[r2SCAN] BaPd2S4 in P21/m: electronic dielectric constant = 8.98, ionic contribution to the dielectric constant = 5.42, refractive index = 3.00, birefringence = 0.426, electronic zero-frequency reflectivity R(0) = 0.250, high-frequency polarizability α_∞ = 27.3 Å³ per formula unit
[r2SCAN with HSE06 band edges] CaCuN in P42/mmc, antisite Cu on the Ca sublattice, in the growth environment that most promotes this defect: defect formation energy ΔH_D,q (q = +1, E_F = E_V) = 4.05 eV, defect formation energy ΔH_D,q (q = 0, E_F = E_V) = 3.70 eV, defect formation energy ΔH_D,q (q = -1, E_F = E_V) = 3.77 eV
[r2SCAN] Ca5Si2N6 (001) surface in C2/m, top layer a half-occupied layer of Ca, then Si (remark: The ionisation energy lies outside the usual range, so it may be wrong): surface energy σ = 1.56 J/m2
[r2SCAN+U] Na5Cr3F14 in P21/c: cell volume per atom = 12.3 A^3/atom; vs expt.: volume 12.55 Å³/atom (293 K, diffraction)
[r2SCAN and PBEsol+U] TlMnAs3S6 in P31c: frequency of the highest polar LO mode = 394 cm^-1
[r2SCAN] Y5AgS8 in I-4: ΔH_f = -2.12 eV/atom
[r2SCAN] ZrGa in Cmcm: modulus of elasticity in shear = 78.6 GPa, elastic modulus (E) = 194 GPa, Poisson ratio (ν) = 0.24, crystal density = 6.95 g/cm³, inverse volume compressibility = 122 GPa, universal anisotropic index = 0.82
[r2SCAN+U] NaMn2MoF8 in Cmmm: m*_h,∥c = 1.4 m0, effective mass of holes in the a direction = 33 m0